Computed values

We ran HISS+SOC on GaAl4As2N3 (space group C2, No. 5) (fixed GaAl4P2N3 cell) and found that its computed Eg^dir is 2.559 eV.

When Ga2TeSe (space group Ima2, No. 46) (biaxially strained by +3% in the (001) plane) is calculated with mBJ, the computed Eg^dir is 0.524 eV. In the lab, GaTe0.5Se0.5 (alloy, monoclinic, C2/m) shows a band gap of 1.8 eV (nanostructure, photoluminescence).

We ran AK13 on Bi2WO6 (space group C2/m, No. 12) and found that its computed Eg^dir is 2.567 eV.

We ran LDA on K2PtS2 (space group Immm) and found that its computed Eg^dir is 1.856 eV.

When La2CdZnAs2O2 (space group P-4m2, No. 115) is calculated with HSE06, the computed Eg^dir is 1.706 eV and the hole effective mass (harmonic mean over directions) is 0.355 m_0.

When Hf2Br5Cl (space group Amm2, No. 38) is calculated with HSE06+D3(BJ), the computed Eg^dir is 0.969 eV.

When LiH4PCO3 (space group P21/c, No. 14) is calculated with r2SCANh, the computed Eg^dir is 7.618 eV.

When BaGaAlS4 (space group P4/nbm, No. 125) is calculated with DD-r2SCANH, the computed Eg^dir is 5.040 eV.